DFT results

Crystal; Space group; System; measured; Method; Remark; Highest Γ-point phonon frequency [cm^-1]
CoPt; R-3m; -; -; r2SCAN; without LO-TO splitting; 277
CaZnNiF6; P4_2nm; -; -; r2SCAN+U; without LO-TO splitting; 510
SrLi2GeS2Se2; C2; +1% (001) biaxial strain; -; PBEsol; without LO-TO splitting; 375
KAgC2; P4/mmm; -; highest zone-centre phonon = 1963 cm⁻¹ (Raman); LDA; without LO-TO splitting; 2001
TiO(IO3)2; Cmc21; -; -; r2SCAN+rVV10; without LO-TO splitting; 880
Mg2Si2P3Bi; C2; -; -; r2SCAN+D4; without LO-TO splitting; 470
Zn4Sn3GeN8; P1; external pressure of 5 GPa; -; HSE06; without LO-TO splitting; 754
germanium monoselenide (GeSe); R3m; -; GeSe (gamma, hexagonal layered, P63mc): highest zone-centre phonon = 269 cm⁻¹ (Raman spectroscopy); r2SCAN; without LO-TO splitting; 193